Computed values

Crystal  Symmetry  Case  expt.  Theory  Remark  Result
calciborite (CaB2O4)  -  (100) facet, CaO (out of CaO3) termination above B, 2 O (out of CaO3), B2O2 and CaO3, from the bulk band edges  -  r²SCAN  The electron affinity lies outside the usual range, so it may be wrong  surface EA -3.20 eV
CaAg2NiF6  Pmmn  -  -  r2SCAN+U  -  first-neighbor distance r(Ni–F) 1.98 Å; first-neighbor distance r(Ca–F) 2.21 Å; first-neighbor distance r(Ag–F) 2.42 Å
monoclinic Rb2KNpSe4  No. 10  -  -  r2SCAN+rVV10  -  Np 5f-band center vs. VBM (occupied states) -1.01 eV; 4p-projected electron count per Se site in the occupied bands 4.7; Se 4p-band center vs. VBM (occupied states) -1.45 eV
triclinic C18H24N2O4Pd  No. 2  -  -  r2SCAN+rVV10  -  formation energy per atom -0.26 eV/atom
CF-type CaAl2O4  -  -  -  r2SCAN, Reuss's bound at 300 K  -  bulk modulus (Reuss bound) at 300 K calculated with r²SCAN 194.8 GPa
zinc-blende InP  -  In-vacancy-assisted migration of In-site Mg, q=-4  -  r²SCAN  The guest and the vacancy have formal charges of one sign, so they may repel, and be kept together only by the definition; In r2SCAN a form with the empty site further from the guest, or the host further rearranged, lies up to 0.2 eV below the lowest compact form; this method missed its lab check  energy barrier for migration in three dimensions 1.62 eV
trigonal Rb2LuScS4  No. 164  -  -  GGA-PBEsol  -  hole effective mass (harmonic mean over directions) 0.574 m₀; G_Hill 31.03 GPa; E_VRH 77.08 GPa; elastic tensor component C11 91.09 GPa; elastic tensor component C12 30.23 GPa
monoclinic Ca3AgZn  No. 11  -  -  r²SCAN  -  volume 29.2 Å3/atom
monoclinic LiMg2ScSe4  No. 10  -  -  r²SCAN  -  electron density-of-states effective mass 1.1 m₀; effective density of states in the conduction band at 300 K 3e+19 per cm³; energy distance from the lowest conduction band to the next 1.08 eV; hole effective mass m_h* 0.79 m₀; density of states effective mass of holes 1.5 m₀; N_v at 300 K 4.5e+19 per cm³
LuRhSn  P-62m  (10-10) surface, 6.5 Å film  -  GGA-PBEsol  -  γ_surf 1.58 J/m²
rhombohedral Ce2PH4  No. 166  -  -  r²SCAN  -  orbital-resolved DOS at E_F for Ce 5d (eV⁻¹ per Ce atom) 0.059; orbital-resolved DOS at E_F for Ce 4f (eV⁻¹ per Ce atom) 2.19; orbital-resolved DOS at E_F for P 3p (eV⁻¹ per P atom) 0.076; orbital-resolved DOS at E_F for H 1s (eV⁻¹ per H atom) 0.005
CsSbO2  C2/c  -  -  r²SCAN  -  Fröhlich α (electrons) 3.78; polaronic binding energy of a conduction electron 139 meV; mean LO phonon frequency ω_LO 35 meV
LaOI on MoSTe  -  -  -  r2SCAN+rVV10 with HSE06 band edges  -  CBM of LaOI relative to MoSTe 0.763 eV
tetragonal MgGa2SiN4  No. 121  (001)-plane biaxial strain: -3%  -  GGA-PBEsol  -  lowest ω_opt(Γ) (< 0 if imaginary) 208.6 cm-1; directionally averaged lattice thermal conductivity κ_L at 300 K 91.42 W/(m·K); κ_L (⊥ c, 300 K) 93.80 W/(m·K); lattice thermal conductivity in the c direction at 300 K 86.68 W/(m·K); isotopically pure lattice thermal conductivity κ_pure at 300 K, averaged over x, y and z 98.22 W/(m·K)
orthorhombic CsGdCdTe3  No. 63  -  -  r2SCAN+rVV10  -  net magnetization 0.00 μ_B/atom
orthorhombic C2H6AlBr3Te  No. 57  -  -  r2SCAN+rVV10  without LO-TO splitting  highest optical phonon frequency at Γ 3180 cm-1
monoclinic Hf2ZrSe6  No. 12  n-type conduction  -  r2SCAN + spin-orbit coupling  The undoped crystal's own electrons and holes change the coefficient by 10 μV/K or more up to 10¹⁸ per cm³ at 600 K and up to 10¹⁹ at 900 K, and the second set's often at heavier doping and lower temperature too. Those values hang on the gap, and on giving electrons and holes the same relaxation time. r2SCAN usually makes a gap too narrow. HSE06 gives these bands a gap of 0.77 eV  (S²σ/τ)_max at T = 300 K 16 ×10¹⁰ W/(m K² s); (S²σ/τ)_max at T = 600 K 41 ×10¹⁰ W/(m K² s); (S²σ/τ)_max at T = 900 K 65 ×10¹⁰ W/(m K² s)
SnP2S6  R3  -  band gap = 2.3 eV (layered rhombohedral R3, single crystal, UV-Vis-NIR transmission)  HSE  -  calculated direct band gap 2.37 eV; calculated electronic band gap E_g with SOC included 2.16 eV; calculated lowest direct energy gap with spin–orbit effects 2.36 eV
C12H18N4O2  C2/c  -  -  r2SCAN+rVV10  -  2p-projected electron count per C site in the occupied bands 2.8; C 2p-band center vs. VBM (occupied states) -5.26 eV; 1s-projected electron count per H site in the occupied bands 0.7; H 1s-band center vs. VBM (occupied states) -5.68 eV; 2p-projected electron count per O site in the occupied bands 4.8; O 2p-band center vs. VBM (occupied states) -3.46 eV
trigonal Ru3CuAl2  No. 164  (10-10) facet, 3.6 Å thick layer  -  BEEF-vdW  doubtful: it includes the strain energy of another functional's geometry  γ_surf 2.37 J/m²
orthorhombic Y4Zn5Ge6  No. 36  -  -  r²SCAN  -  4d-projected electron count per Y site in the occupied bands 2.2; E_F-referenced center of mass of the occupied Y 4d partial DOS -3.07 eV; 3d-projected electron count per Zn site in the occupied bands 9.9; E_F-referenced center of mass of the occupied Zn 3d partial DOS -8.04 eV; 4s-projected electron count per Ge site in the occupied bands 1.5; E_F-referenced center of mass of the occupied Ge 4s partial DOS -9.18 eV
hexagonal LaCaNi4In2  No. 187  -  -  HSE  -  lowest ω_opt(Γ) (< 0 if imaginary) 47.92 cm-1
trigonal CoSeCl  No. 156  -  -  HSE  -  calculated 1L band gap 2.88 eV
rhombohedral NaSmSe2  No. 166  N-for-Se substitution (NSe)  -  r2SCAN+rVV10 with HSE06 band edges  -  number of unpaired electrons in the +2 charge state 1; number of unpaired electrons in the +1 charge state 0.00; number of unpaired electrons in the 0 charge state 1; number of unpaired electrons in the -1 charge state 0.00